DFT results

Within r2SCAN+rVV10, Ag2InBi2 (P21/m) is found to have an imaginary dielectric function ε2 (interband only) at 3 eV of 8.9 and an imaginary dielectric function ε2 (interband only) at 5 eV of 3.8.

Within r2SCAN+rVV10, rutile CoF2 (110) on a tetragonal MnF2 (110) substrate is found to have a work per unit area to separate the interface into two free surfaces of 1.51 J/m2, a closest atomic contact across the interface of 1.97 Å and an interface dipole potential of 0.229 eV.

In the lab, NdFeO3 (Pnma) shows a density of 7.007 g/cm³ (perovskite, from unit-cell volume). NdFeO3 (Pnma) was studied in r2SCAN+U, where its modulus of rigidity (G) equals 85.6 GPa, its Young's modulus equals 222 GPa, its Poisson ratio equals 0.30, its crystallographic density Dx equals 6.90 g/cm3, its bulk modulus (K) equals 183 GPa and its AU equals 0.17.

AgCO2N6 (No. 13) was studied in r²SCAN, where its energy above the convex hull equals 772 meV/atom, its cohesion energy equals 4.14 eV/atom and its crystallographic density Dx equals 3.22 g/cm3.

Within r2SCAN+U shifted to the HSE06 gap, MnV3(PO4)4 (No. 6) is found to have a refractive index at 589 nm for light polarized along b of 1.42, a n(589 nm) at 8° from c of 1.72 and a n(589 nm) nearly ⊥ bc of 2.03.

Within the study of doping limits (r2SCAN, against HSE06's band edges), CuHg2AlSe4 (No. 31) is found to have an n-type doping limit (E_CBM − EF) of -0.09 eV, a p-type pinning energy relative to the VBM of 0.30 eV and a doping limit (lesser of n-type and p-type) of -0.09 eV.

Within r2SCAN+rVV10, La7PS5 (No. 63) is found to have an average Bader volume per La atom of 24.3 Å3, an average Bader volume per P atom of 31.8 Å3 and an average Bader volume per S atom of 27.6 Å3.

Within HSE06 + spin-orbit coupling, mobile holes (h⁺) in Aurivillius-phase barium bismuth niobate is found to have a thermopower at 900 K for a doping level of 1e+18 cm⁻³ of 769 uV/K, a thermopower at 900 K for a doping level of 1e+19 cm⁻³ of 571 uV/K, a thermopower at 900 K for a doping level of 1e+20 cm⁻³ of 373 uV/K and a thermopower at 900 K for a doping level of 1e+21 cm⁻³ of 183 uV/K.

ScBiO3 (No. 9) ((001)-plane biaxial strain: -3%) was studied in r²SCAN, where its lowest optical phonon frequency at Γ (imaginary shown as negative) equals 43.75 cm⁻¹.

The Ce_W defect in a-O75W25 (average over sites) was studied in HSE06 (remark: this method missed its lab check; a learned potential made the glass; only 2 of 6 sites gave a value), where its vertical charge transition level above the VBM, charge -1 to 0 equals 1.06 eV and its vertical trap depth below the conduction band edge for q = -1 → 0 equals 2.67 eV.

CaPdCl6 (No. 163) was studied in r2SCAN+rVV10, where its density-of-states mass of conduction electrons equals 14 mₑ, its effective density of states for electrons at T = 300 K equals 1.3e+21 cm⁻³, its energy difference between the first and second conduction bands equals 0.00 eV, its mh equals 9.5 mₑ, its DOS effective mass m*_DOS (holes) equals 14 mₑ and its NV (300 K) equals 1.4e+21 cm⁻³.

Cd2MgZn3Se6 (P1) (on the lattice of Cd2MgZn3S6) was studied in HSE06, where its theoretical band gap equals 2.71 eV.

Within HSE06, the wurtzite aluminum phosphide (11-20) surface (No. 186) (top layer AlP, then AlP, from the bulk band edges) is found to have a conduction band minimum below the vacuum level of 3.40 eV.

Within HSE06 + spin-orbit coupling, holes in AgSbTe2 (R-3m) is found to have a thermopower at 600 K for a doping level of 1e+18 cm⁻³ of 27 uV/K, a thermopower at 600 K for a doping level of 1e+19 cm⁻³ of 29 uV/K, a thermopower at 600 K for a doping level of 1e+20 cm⁻³ of 43 uV/K and a thermopower at 600 K for a doping level of 1e+21 cm⁻³ of 71 uV/K.

Within r²SCAN, Ir substituting for I in KIO2F2 (Pca21) (1 in 4) is found to have a total spin magnetic moment of the cell of 2 μ_B.

Within r²SCAN, Zr3GeCN (No. 164) is found to have an elastic modulus c11 of 305 GPa, an elastic modulus c12 of 96.1 GPa, an elastic modulus c13 of 136 GPa, an elastic modulus c33 of 288 GPa, an elastic modulus c44 of 119 GPa and an elastic modulus c14 of 4.0 GPa.

Within r²SCAN, HfPdPt (No. 107) is found to have a Hf 5d projected DOS at the Fermi level (states/eV per Hf atom) of 0.84, a Pd 4d projected DOS at the Fermi level (states/eV per Pd atom) of 0.13 and a Pt 5d projected DOS at the Fermi level (states/eV per Pt atom) of 0.18.

Within r²SCAN, Ba2In15Bi2 (No. 166) is found to have a density of states at the Fermi level with spin-orbit coupling of 0.46 per eV per atom.

Measurements on Cu3AsS4 (Pmn21) find a thermal conductivity of 3.02 W/(m K) (300 K). Measurements on Cu3AsS4 (enargite, Pmn21) find a thermal conductivity of 3.02 W/(m K). Cu3AsS4 (No. 121) was studied in PBEsol, where its lowest optical phonon frequency at Γ (imaginary shown as negative) equals 77.30 cm⁻¹, its isotropic average of the lattice thermal conductivity tensor at 300 K equals 6.594 W/m-K, its κL perpendicular to c at 300 K equals 6.875 W/m-K, its lattice contribution to the c-axis thermal conductivity at 300 K equals 6.031 W/m-K and its lattice thermal conductivity (κxx + κyy + κzz)/3 at 300 K with one isotope per element equals 6.655 W/m-K.

bismuth thiophosphate (No. 73) was studied in r2SCAN+rVV10, where its energy separation between the two highest valence bands equals 0.00 eV.

Within r2SCAN+D3(BJ), Mg2CdZnSe4 (No. 38) is found to have a cell volume per atom of 25.6 Å3/atom.

Within r2SCAN+U, Fe2BP3O12 (No. 176) is found to have a net spin moment of 0.00 μ_B/atom.

Within G0W0@r2SCAN, BaCrTeO6 (No. 5) (start: r²SCAN) is found to have a fundamental gap from single-shot GW on top of r²SCAN of 2.41 eV, a minimum spin-conserving direct band gap (r2SCAN+G0W0) of 2.41 eV, an exchange splitting of the conduction band minimum from G0W0 on top of r2SCAN of 0.00 eV and a spin splitting ΔE_VBM (G₀W₀/r²SCAN) of 0.00 eV.

Y4GaSnN (No. 63) was studied in r²SCAN, where its N(EF) equals 0.10 per eV per atom.

Within r²SCAN, FeCo2Ni5 (No. 55) is found to have a Co–Ni nearest-neighbor distance of 2.45 Å, a shortest Ni–Ni bond length of 2.45 Å and a Fe–Co nearest-neighbor distance of 2.47 Å.

Holes in Sc3GaO6 (R-3) was studied in HSE06 + spin-orbit coupling, where its thermopower at 600 K for a doping level of 1e+18 cm⁻³ equals 816 uV/K, its thermopower at 600 K for a doping level of 1e+19 cm⁻³ equals 618 uV/K, its thermopower at 600 K for a doping level of 1e+20 cm⁻³ equals 420 uV/K and its thermopower at 600 K for a doping level of 1e+21 cm⁻³ equals 226 uV/K.

Within HSE06, orthorhombic Ni4Nb2O9 (No. 60) is found to have a largest unsigned sphere-projected magnetic moment among nickel sites of 1.69 μ_B.

Within r2SCAN+rVV10, C7H5O2I (No. 4) is found to have a hydrostatic pressure coefficient of the energy gap of -157 meV/GPa, a theoretical volumetric deformation potential of the energy gap of 2.01 eV, a theoretical direct band gap deformation potential ∂Eg,dir/∂ln V of 1.85 eV and a bulk modulus (K) of 12.8 GPa.

Within r²SCAN, Eu2H3Br (No. 164) is found to have a highest spin magnetic moment among all atomic sites of 6.567 μ_B.

Within r²SCAN, Ba3Pt4As4 (Immm) is found to have a plasma frequency of 3.27 eV, a vF,rms of 5.29 ×10⁵ m/s, a ρ0λ product of 27.2 ×10⁻¹⁶ Ω m², a plasma frequency along the direction where it is lowest of 2.10 eV, a maximum plasma frequency of 4.18 eV and a ρλ product along the best axis of 18.9 ×10⁻¹⁶ Ω m².

La2CuAu (No. 31) was studied in r²SCAN, where its plasma frequency equals 2.41 eV, its vF,rms equals 3.38 ×10⁵ m/s, its ρ0λ product equals 31.8 ×10⁻¹⁶ Ω m², its plasma frequency along the direction where it is lowest equals 2.10 eV, its maximum plasma frequency equals 2.56 eV and its ρλ product along the best axis equals 29.5 ×10⁻¹⁶ Ω m².

Within r²SCAN, normal spinel magnesium gallate is found to have a cell volume per atom of 10.4 Å3/atom.